Computed values

Task: estimate the r2SCAN+U result for Li₆NiO₄ [No. 59].
Answer: first-neighbor distance r(Li–O) 1.88 Å and first-neighbor distance r(Ni–O) 1.98 Å

Q: What does r²SCAN give for BaCa₂Ga₂Ge₂ [No. 71]?
A: The real dielectric function ε1(633 nm) is 10 and the imaginary relative permittivity (2nk) at 633 nm is 13.

Q: What does r2SCAN+U give for Fe(SeO₃)₂ [No. 14]?
A: The magnetic moment per atom is 0.4 μB per atom.

Q: What does r²SCAN give for KHoCr₂O₈ [No. 164] (remark: 4f levels left out)?
A: The E_above_hull is 0.0 meV/atom and the theoretical density is 3.48 g/cm³.

Task: estimate the r2SCAN and r2SCAN+rVV10 result for anti-PbCl2-type Cs₂S.
Answer: εs 9

Q: What does r²SCAN give for AgBi2NbO6 [P21/c]?
A: The E_above_hull is 51 meV/atom, the crystal binding energy relative to isolated atoms is 4.77 eV/atom, the theoretical density is 8.06 g/cm³ and the heat of formation with spin-orbit effects included is -1.590 eV/atom.

Task: estimate the r²SCAN result for the (110) face of PdP₂ [No. 15] (terminated by a half-occupied layer of Pd over P).
Answer: surface formation energy 1.4 J m-2

Task: estimate the AM05 result for MgNb₂O₆ [No. 12] (remark: doubtful: it includes the strain energy of another functional's geometry).
Answer: formation energy per atom -2.6 eV/atom
In the lab, MgNb2O6 (Pbcn) shows a formation enthalpy of -2576 kJ/mol (powder, DSC heat of reaction of MgO with Nb2O5).

Q: What does SCAN give for Ru2PtAl3 [Cmmm] (at 4.5 GPa)?
A: The D(E) averaged from about 0.2 eV below to about 0.2 eV above EF is 0.242 states/eV per atom.

Q: What does r²SCAN give for YPt6B2 [P6/mmm]?
A: The ρλ along the worst axis is 15.5 ×10⁻¹⁶ Ω m².

Task: estimate the r²SCAN result for NaLi₂US₄ [No. 119].
Answer: m*_DOS (electrons) 13 mₑ, effective density of states for electrons at T = 300 K 1.2e+21 cm⁻³, energy separation to the next conduction band of the same spin 0.00 eV, hole density-of-states effective mass 33 mₑ, valence-band effective DOS at 300 K 4.7e+21 cm⁻³ and separation of the two highest valence bands in the VBM spin channel 0.15 eV

Q: What does r²SCAN give for ScAu₂ [No. 139]?
A: The ε2^inter(0.5 eV) is 8.3, the ε2^inter(0.75 eV) is 7.2, the ε2^inter(1 eV) is 7.6, the ε2^inter(1.25 eV) is 11, the ε2^inter(1.5 eV) is 13 and the ε2^inter(2 eV) is 20.

Task: estimate the r²SCAN result for Va_Si⁰ in Fe₅SiB₂ [No. 140] (Si-rich limit).
Answer: unrelaxed defect formation energy 2.44 eV

Task: estimate the r2SCAN+rVV10 result for AsSe₂ [No. 5].
Answer: volume 27 Å³ per atom

Task: estimate the r2SCAN+U result for SrLaTiO₄ [No. 39].
Answer: energy separation between the spin-up and spin-down valence band maxima 3.42 eV and opposite-spin conduction band edge above the CBM 0.12 eV

Task: estimate the r²SCAN result for Ti₅CuGa₄ [No. 123] (remark: metallic, and in good metals electrons carry most of the heat).
Answer: Pugh ratio (K/G) 1.68, compressional wave velocity 6.02 km s⁻¹, shear sound velocity 3.47 km s⁻¹, Debye sound velocity vD 3.85 km s⁻¹, T_Debye 462 K and κL,min 1.2 W m-1 K-1

Q: What does r2SCAN+rVV10 give for CsPbPuI6 [P312]?
A: The E_above_hull is 44 meV/atom, the crystal binding energy relative to isolated atoms is 3.06 eV/atom, the theoretical density is 4.90 g/cm³ and the heat of formation with spin-orbit effects included is -1.197 eV/atom.

Q: What does r²SCAN give for LiVWO6 [Cm]?
A: The formation energy per atom is -2.4 eV/atom.

Q: What does r²SCAN give for Ca₂Au [No. 12]?
A: The ε2^inter(3 eV) is 2.3 and the ε2^inter(5 eV) is 3.4.

Q: What does r2SCAN+rVV10 with HSE06 band edges give for Mg on Na's site in RbNaS [P4/nmm] (in the growth that favours it most) (remark: further charges may be stable)?
A: The formation energy (EF = Eg/2) is -0.73 eV.

Task: estimate the r²SCAN result for Cr2AsP [Pmmn].
Answer: elastic tensor component C11 195 GPa, elastic tensor component C12 82.5 GPa, elastic tensor component C13 51.6 GPa, elastic tensor component C22 172 GPa, elastic tensor component C23 86.9 GPa and elastic tensor component C33 152 GPa

Task: estimate the HSE result for the (010) face of Fe₄Pd₃Ni [No. 12] (5.4 Å slab).
Answer: workfunction 4.1 eV

Task: estimate the r²SCAN result for LaAgAu [No. 71].
Answer: ε2^inter(0.5 eV) 50, ε2^inter(0.75 eV) 44, ε2^inter(1 eV) 39, ε2^inter(1.25 eV) 34, ε2^inter(1.5 eV) 21 and ε2^inter(2 eV) 7.5

Task: estimate the r²SCAN result for CaCuO(AsO₄) [No. 19].
Answer: E_above_hull 71 meV/atom, crystal binding energy relative to isolated atoms 4.57 eV/atom and theoretical density 4.28 g/cm³

Q: What does r2SCAN+rVV10 give for ordered InAs₀.₈₇₅P₀.₁₂₅ [No. 216]?
A: The bulk modulus is 61 GPa.

Q: What does PBEsol+D3(BJ) give for SrMgZnAl₂ [No. 119] (using the SrMgZnGa₂ cell parameters)?
A: The D(E) averaged from about 0.2 eV below to about 0.2 eV above EF is 0.430 states/eV per atom.

Q: What does r²SCAN give for NbCoCuAl [No. 216]?
A: The first-neighbor distance r(Co–Al) is 2.59 Å, the first-neighbor distance r(Nb–Co) is 2.59 Å and the first-neighbor distance r(Nb–Cu) is 2.59 Å.

Task: estimate the r2SCAN with HSE06 band edges result for Hᵢ in fresnoite (Ba₂TiSi₂O₈).
Answer: (-/+) CTL above the VBM 4.23 eV and (-/+) CTL below the CBM 1.62 eV

Task: estimate the r2SCAN+rVV10 result for TlRhBr6 [C2/m].
Answer: Bader volume averaged over Tl sites 21.2 Å3, Bader volume averaged over Rh sites 14.4 Å3 and Bader volume averaged over Br sites 35.0 Å3

Q: What does r2SCAN+rVV10 give for a-Si-Al-Ca-O (cation ratio Si:Al:Ca = 51:27:22) (remark: a learned potential made the glass; this method failed its lab check; its conductivities tend to be low)?
A: The Allen-Feldman thermal conductivity at 300 K is 0.948 W m-1 K-1 and the thermal diffusivity (300 K) is 0.467 mm²/s.

Task: estimate the r²SCAN result for AgInW₂O₈ [No. 13] (temperature: 600 K).
Answer: lattice thermal conductivity 1.4 W m-1 K-1, isotope-pure lattice thermal conductivity (LTC) 1.4 W m-1 K-1, lattice thermal conductivity κL for 100 nm grains 1.3 W m-1 K-1, thermal diffusivity due to phonons 0.47 mm²/s, volumetric specific heat at constant volume 3.02 MJ/(m³ K) and anharmonic phonon line width in % of frequency (heat-capacity-weighted average) 5.0

Task: estimate the r2SCAN+U result for Sr₂MnO₃F [No. 129] (temperature: 300 K).
Answer: lattice thermal conductivity along the a axis within a single 100 nm grain 3.1 W m-1 K-1, κL along b in a single 100 nm grain 3.1 W m-1 K-1 and phonon thermal conductivity in the c direction inside one 100 nm grain 1.3 W m-1 K-1